Computed values

We ran r²SCAN+D3(BJ)-ATM on barium lanthanum oxide (BaLaO) (space group P4/nmm, No. 129) and found that its density of states within about 0.2 eV of the Fermi level is 1.191 states/eV per atom.
We ran DFT-PBEsol on intermetallic Ir3Co (space group Pm-3m, No. 221) and found that its density of states within about 0.2 eV of the Fermi level is 1.409 states/eV per atom, its Drude plasma energy (mean over directions) is 8.556 eV and its resistivity times mean free path, ρλ (mean over directions) is 3.862 10⁻¹⁶ Ω m².
We ran DFT-HSE06 on intermetallic CoNiCuAl3 (space group P3m1, No. 156) (-0.8% biaxial strain in the (11-20) plane) and found that its density of states within about 0.2 eV of the Fermi level is 0.271 states/eV per atom.
We ran DFT (LDA) on zinc ruthenium arsenide (ZnRuAs) (space group P-62m, No. 189) and found that its density of states within about 0.2 eV of the Fermi level is 0.455 states/eV per atom.
We ran HSE06+D3(BJ) on a two-dimensional crystal of NbSSe3W (space group Pmn21, No. 31) (1 layer) and found that its density of states within about 0.2 eV of the Fermi level is 0.324 states/eV per atom.
When Zr6RuRh (space group I4/mmm) (-3.6% biaxial strain in the (001) plane) is calculated with DFT-HSE06, the density of states within about 0.2 eV of the Fermi level is 0.699 states/eV per atom, the energy relative to the unstrained cell is 35.39 meV/atom and the mean in-plane stress, positive in tension is -7.845 GPa.
When Al3Te2Se2 (space group C2/m) (-0.75% biaxial strain in the (100) plane) is calculated with DFT-PBEsol, the density of states within about 0.2 eV of the Fermi level is 0.215 states/eV per atom, the energy relative to the unstrained cell is 0.946 meV/atom and the mean in-plane stress, positive in tension is -0.844 GPa.
When the (100) surface of Sr2In3Bi2 (space group C2/m) (5.6 Å film) is calculated with DFT (LDA), the density of states within about 0.2 eV of the Fermi level is 0.327 states/eV per atom.
We ran vdW-DF on intermetallic In8SnPb (space group C2/m, No. 12) and found that its density of states within about 0.2 eV of the Fermi level is 0.437 states/eV per atom.
We ran DFT-HSE06 on AlB2-type B2Nb and found that its density of states within about 0.2 eV of the Fermi level is 0.289 states/eV per atom and its mean Fermi velocity is 9.655 10⁵ m/s.
When hexagonal Sb2Te (space group P-3m1, No. 164) is calculated with OFR2, the density of states within about 0.2 eV of the Fermi level is 0.068 states/eV per atom.
When intermetallic Rh2Al3 (space group Fddd, No. 70) is calculated with OFR2, the density of states within about 0.2 eV of the Fermi level is 0.265 states/eV per atom.
We ran DFT-HSE06 on AuCuZnAl (space group F-43m) and found that its density of states within about 0.2 eV of the Fermi level is 0.156 states/eV per atom, its mean Fermi velocity is 16.76 10⁵ m/s, its shear modulus (Hill average) is 30.68 GPa, its Young's modulus (Hill average) is 85.10 GPa, its elastic constant C11 is 132.9 GPa and its elastic constant C12 is 121.6 GPa.
When MgAl3 (space group I4/mmm) (on the lattice of VAl3) is calculated with DFT-HSE06, the density of states within about 0.2 eV of the Fermi level is 0.295 states/eV per atom and the mean Fermi velocity is 14.21 10⁵ m/s.
We ran r²SCAN+SOC on intermetallic PdNi2Al (space group P4/mmm, No. 123) (at 7.5 GPa) and found that its density of states within about 0.2 eV of the Fermi level is 0.603 states/eV per atom, its largest spin moment on one atom is 0.408 μB and its largest orbital moment on one atom, in size is 0.025 μB.
When intermetallic SrAl (space group R-3m, No. 166) is calculated with DFT (LDA), the density of states within about 0.2 eV of the Fermi level is 0.657 states/eV per atom and the mean Fermi velocity is 3.150 10⁵ m/s.
We ran DFT-PBEsol on intermetallic HfTiNbZn (space group P4mm, No. 99) and found that its density of states within about 0.2 eV of the Fermi level is 1.125 states/eV per atom, its mean Fermi velocity is 3.217 10⁵ m/s, its shear modulus (Hill average) is 30.64 GPa, its Young's modulus (Hill average) is 84.92 GPa, its elastic constant C11 is 150.2 GPa and its elastic constant C12 is 140.3 GPa.
We ran MS-B86bl on rhenium iron boride (ReFeB2) (space group Amm2, No. 38) (on the lattice of MnFeB2) and found that its density of states within about 0.2 eV of the Fermi level is 0.507 states/eV per atom, its mean Fermi velocity is 3.980 10⁵ m/s, its spin polarisation near the Fermi level is -32.67 % and its largest spin moment on one atom is 1.477 μB.
When PdNi3Ge2 (space group P4mm) is calculated with DFT (LDA), the density of states within about 0.2 eV of the Fermi level is 0.198 states/eV per atom.
We ran DFT-HSE06 on intermetallic Ni8Al (space group I4/mmm, No. 139) and found that its density of states within about 0.2 eV of the Fermi level is 0.251 states/eV per atom, its spin polarisation near the Fermi level is -16.57 % and its largest spin moment on one atom is 0.820 μB.
Experiment gives CrPt3 (Pm-3m) an ordered moment of 2.88 μB (for Cr, polarized neutron diffraction). When L12-ordered CrPt3 is calculated with HSEsol, the density of states within about 0.2 eV of the Fermi level is 0.986 states/eV per atom, the spin polarisation near the Fermi level is 43.00 % and the largest spin moment on one atom is 3.367 μB.
We ran DFT (LDA) on As4Cd2GeSn (space group I-42m, No. 121) and found that its density of states within about 0.2 eV of the Fermi level is 0.120 states/eV per atom.
When the (10-11) surface of Ba3Sr2In4 (space group P-3m1) (13.8 Å film) is calculated with DFT-r2SCAN, the density of states within about 0.2 eV of the Fermi level is 0.628 states/eV per atom.
We ran revTPSS on manganese carbide (Mn2C) (space group P63/mmc, No. 194) and found that its density of states within about 0.2 eV of the Fermi level is 0.486 states/eV per atom.